Computed values

Crystal & Symmetry & System & measured & Method & Remark & Result \\
\hline
LuRu2Si2 & I4/mmm & - & - & PET-OMAD-S (machine-learned potential) & without LO-TO splitting & ω_max(Γ) 428 cm^-1 \\
NaCu₃TiSe₄ & P4̄3m & V_{Se}× defect, Se-rich chemical potentials & - & DFT (r2SCAN) & - & ΔE_f 3.65 eV \\
BaNbO₂N & Pmc2₁ & - & - & hybrid DFT (HSE06) & - & ΔH_f -2.36 eV atom⁻¹ \\
Hf2Pd & I4/mmm & -1% biaxial strain in the (001) plane & - & DFT (PBEsol) & - & lowest Γ-point phonon frequency excluding acoustic modes (imaginary reported as negative) 116.7 cm^-1; phonon-limited in-plane resistivity ρ_ab at room temperature 16.00 μΩ-cm; phonon contribution to the c-axis resistivity at room temperature 17.88 μΩ-cm; electron-phonon coupling parameter 0.351; 300 K electron mean free path 8.627 nm \\
YCuOSe & R3̄m & - & YCuOSe (tetragonal, P4/nmm): optical gap 2.58 eV (powder, direct, diffuse reflection) & an optimally tuned hybrid with spin-orbit coupling & - & calculated E_g 2.47 eV \\
zinc-blende AlAs & F-43m & +1.6% biaxial strain in the (111) plane & unstrained AlAs (F-43m): volume 22.67 Å³/atom (diffraction) & DFT (PBEsol) & - & atomic volume 23.5 Å³ per atom \\
CaIr₄Ga₄ & I4/mmm & - & - & DFT (r2SCAN) & - & shear elastic modulus 62 GPa; modulus of elasticity in tension 166 GPa \\
RbNa₃SnO₃ & C2 & - & - & DFT (r2SCAN) & - & D_calc 3.20 g/cc; cohesive energy 3.42 eV atom⁻¹ \\